{"compound": "Ni5AuTe8", "space_group": "F-43m", "method": "r²SCAN", "K_0 [GPa]": 79}
{"compound": "beta-B2O3", "space_group": "Cmc21, orthorhombic", "method": "r²SCAN", "K_0 [GPa]": 174, "measured": "bulk modulus = 169.9 GPa (XRD equation of state)"}
{"compound": "AlPd2Hf", "space_group": "P4/mmm, tetragonal", "method": "PET-OMAD-S (machine-learned potential)", "K_0 [GPa]": 153}
{"compound": "Zn3Au2CuSc3", "space_group": "P-62m, hexagonal", "method": "r²SCAN", "K_0 [GPa]": 107}
{"compound": "Cs8AuTl6In5", "space_group": "R-3c", "method": "r²SCAN+rVV10", "K_0 [GPa]": 14}
{"compound": "RuInCa2O6", "space_group": "P21/c, monoclinic", "method": "r²SCAN", "K_0 [GPa]": 163}
{"compound": "Co2NiCuAl4", "space_group": "Amm2", "method": "GGA-PBEsol", "K_0 [GPa]": 172}
{"compound": "CrTiAsO6", "space_group": "P-31c", "method": "r²SCAN+U", "K_0 [GPa]": 211}
{"compound": "Ca2Au4InGe3", "space_group": "P-4m2", "method": "r²SCAN", "K_0 [GPa]": 81}
{"compound": "Cu2Ba3Li2KPo2Te6", "space_group": "Cmm2, orthorhombic", "method": "r²SCAN", "K_0 [GPa]": 34}
{"compound": "LiHF2", "space_group": "R-3m, rhombohedral", "method": "r²SCAN", "K_0 [GPa]": 56}
{"compound": "NaSbP2Se6", "space_group": "P21, monoclinic", "method": "r²SCAN+rVV10", "K_0 [GPa]": 17}